Calculated properties

When PdPtAu (P4/nmm, No. 129) is calculated with r2SCAN meta-GGA, the centre of the filled Au d states is -4.13 eV.

Experiment gives unstrained Sn (Fd-3m) a volume of 34.19 Å³/atom (diffraction). When α-elemental tin (Fd-3m, No. 227) (-2% strain applied along the [111] axis) is calculated with PET-OMat-S (machine-learned potential), the volume is 36.4 Å³/atom.

In experiments on Nb (Im-3m) at ambient pressure, the volume is 17.98 Å³/atom (diffraction). When columbium (Nb) (Im-3m, No. 229) (at 3 gigapascals) is calculated with GGA-PBEsol, the volume is 17.2 Å³/atom.

We ran GGA-PBE on Li2MgGeSe4 (Pmn21, No. 31) and found that its magnetic moment is 0.00 μB/atom.